Calculated properties

Pm-3m LaSn3(100) on Fm-3m Au(100), fit 3 by r2SCAN+rVV10 → work per unit area to separate the interface into two free surfaces 2.27 J/m², minimum interfacial distance 2.70 Å, ΔΦ (film relative to the substrate) -1.74 eV
Na2PbNpO6 (P21/c) by r²SCAN → nearest-neighbour Np–O distance 2.05 Å, nearest-neighbour Pb–O distance 2.16 Å, nearest-neighbour Na–O distance 2.36 Å
Zr₄PS₅ (C2/m, no. 12) by r²SCAN → elongation ratio of the Wulff shape 1.26, flatness of the Wulff polyhedron 1.25, relative area of the most exposed facet family in the Wulff construction 34.8 %, average surface energy γ_avg of the Wulff particle 0.53 J/m², 5 nm particle formation energy -1.659 eV per atom, sphericity Ψ of the equilibrium particle shape 0.84
Cr5(PO4)4 (P-1) by r2SCAN+U → saturation magnetic polarisation Js 0.16 T
YPtIn (P6̄2m, no. 189) by r²SCAN → Y-4d N(EF) per eV per Y atom 1.07, Pt-5d N(EF) per eV per Pt atom 0.25, In-5s N(EF) per eV per In atom 0.026, In-5p N(EF) per eV per In atom 0.85
YCoAs2 (P4/nmm) by r²SCAN → DOS at the Fermi level 0.53 per eV per atom
ScAlN2 (R3m), +3% uniaxial strain along [0001] by optB88-vdW → calculated band gap 3.1 eV
AlZrZn₂ (P4/mmm, no. 123) by r2SCAN+SOC → ΔEf -0.2 eV per atom
InAlTe₃ (Cc, no. 9) by r2SCAN+rVV10 and r2SCAN → largest squared electromechanical coupling factor for thickness-shear vibration 1.0 %, maximum effective transverse piezoelectric coefficient e31,f 0.20 C/m2, largest energy harvesting figure of merit e31,f²/ε 0.37 GPa
Fe2Pt5Ge (Pbam) by r²SCAN → ΔEf -0.3 eV per atom
Ti₂BC (C2/m, no. 12), pH: 7 by a Pourbaix diagram (r2SCAN, with tabulated energies of ions and oxides) → thermodynamic driving force for aqueous decomposition at pH 7 and a potential of 1.23 V 6.42 eV per atom, fraction of atoms, not counting oxygen and hydrogen, that pass into solution or the gas phase at pH 7 and a potential of 1.23 V 50 %, volume of oxygen-bearing solid decomposition products relative to the original volume at 1.23 V and pH 7 1.5
FeCoB (Fmmm, no. 69) by GGA-PBEsol → net spin moment 0.9 μB/atom
La₅Ru₂Au₂ (Cmce, no. 64) by r²SCAN → mean Bader basin volume V_Bader of La 23.4 Å3, mean Bader basin volume V_Bader of Ru 27.2 Å3, mean Bader basin volume V_Bader of Au 34.7 Å3
CoPd, (0001)-oriented film, slab thickness ca. 8 Å, Miller indices {111} in the underlying cubic lattice, Pt substitution at the outermost Pd positions by r²SCAN → DOS within ~0.2 eV of EF 0.674 states/eV per atom, spin polarization ratio near the Fermi energy -52.09 %, largest atomic spin magnetic moment 2.100 μ_B
TiAgPtAl (I4̄m2, no. 119) by r2SCAN+rVV10 → DOS within ~0.2 eV of EF 0.386 states/eV per atom, ⟨vF⟩ 2.900 10⁵ m/s
Ba2CoO3 (Immm) by HSE → calculated band gap 2.2 eV